First-principles data

When Mn3Si [Pm-3n] is calculated with PBEsol+DMFT, the electronic heat capacity coefficient γ is 48.68 mJ/(mol K²). Measurements on Mn3Si (Fm-3m) find a Sommerfeld coefficient of 68.8 mJ/(mol K²) (roughly, at low temperatures, from the heat capacity, on a polycrystal).

We ran PBEsol+DMFT on FeTlAl [I4mm] (on the lattice of FeGeAl) and found that its electronic heat capacity coefficient γ is 5.334 mJ/(mol K²).

When RhSr [Pnma] is calculated with r2SCAN meta-GGA, the energy above hull is 2 meV/atom, the cohesive energy is 3.86 eV/atom, the states at Fermi level is 0.46 per eV per atom, the unenhanced Sommerfeld coefficient is 2.14 mJ/(mol K²) and the density is 5.77 g/cm³.

When Ni2SrSi3 [Cmcm] is calculated with r2SCAN meta-GGA, the energy above hull is 47 meV/atom, the cohesive energy is 4.68 eV/atom, the states at Fermi level is 0.20 per eV per atom, the unenhanced Sommerfeld coefficient is 2.82 mJ/(mol K²) and the density is 5.25 g/cm³.

We ran r2SCAN+rVV10 on Te53Ge34Se13 glass (remark: a learned potential made the glass) and found that its vibrational entropy at 300 K is 5.46 k_B per atom and its zero-point energy is 21.9 meV/atom.

We ran PBEsol+DMFT on AlPdLu [Pnma] and found that its electronic heat capacity coefficient γ is 2.988 mJ/(mol K²).

We ran PBEsol+DMFT on Ni3W [I4/mmm] (at p = 5 GPa) and found that its electronic heat capacity coefficient γ is 8.184 mJ/(mol K²).

We ran PBEsol+DMFT on ZrTiAg2In2 [P-4m2] and found that its electronic heat capacity coefficient γ is 0.534 mJ/(mol K²).

We ran r2SCAN meta-GGA on GaRhPt2 [P4/mmm] and found that its energy above hull is 27 meV/atom, its cohesive energy is 5.33 eV/atom, its states at Fermi level is 0.66 per eV per atom, its unenhanced Sommerfeld coefficient is 6.28 mJ/(mol K²), its density is 16.06 g/cm³ and its formation energy with spin-orbit coupling is -0.403 eV/atom.

When Ti3HfSi4 [Pm] is calculated with r2SCAN meta-GGA, the energy above hull is 17 meV/atom, the cohesive energy is 5.68 eV/atom, the states at Fermi level is 0.24 per eV per atom, the unenhanced Sommerfeld coefficient is 4.48 mJ/(mol K²), the density is 5.88 g/cm³ and the formation energy with spin-orbit coupling is -0.798 eV/atom.

We ran r2SCAN meta-GGA on ScMgPd2Al4 [Amm2] and found that its energy above hull is 29 meV/atom, its cohesive energy is 4.21 eV/atom, its states at Fermi level is 0.35 per eV per atom, its unenhanced Sommerfeld coefficient is 6.64 mJ/(mol K²) and its density is 4.71 g/cm³.

When Ba2NbWN5 [Cmc21] is calculated with r2SCAN meta-GGA, the vibrational entropy (50 K) is 25.2 J/(mol K), the vibrational entropy (100 K) is 72.0 J/(mol K), the vibrational entropy (200 K) is 153.0 J/(mol K), the vibrational entropy (298 K) is 216.9 J/(mol K), the vibrational entropy (600 K) is 351.9 J/(mol K) and the vibrational entropy (1000 K) is 460.8 J/(mol K).

When Hg3Rb4F12 [R-3m] is calculated with r2SCAN meta-GGA, the energy above hull is 7 meV/atom, the cohesive energy is 2.88 eV/atom, the states at Fermi level is 0.27 per eV per atom, the unenhanced Sommerfeld coefficient is 12.0 mJ/(mol K²), the density is 5.82 g/cm³ and the formation energy with spin-orbit coupling is -2.093 eV/atom.

When Ni2W [P6/mmm] is calculated with PET-OMAD-S (machine-learned potential), the entropy at 298.15 K is 91.65 J/(mol K).

When Ga3NiSr2Ge4 [P-4m2] is calculated with r2SCAN meta-GGA, the energy above hull is 137 meV/atom, the cohesive energy is 3.58 eV/atom, the states at Fermi level is 0.32 per eV per atom, the unenhanced Sommerfeld coefficient is 7.5 mJ/(mol K²) and the density is 5.98 g/cm³.

We ran r2SCAN, harmonic, at constant volume on Al2Os2RuGe3 [P-4n2] and found that its harmonic heat capacity at 298 K by r2SCAN is 180.0 J/(mol K).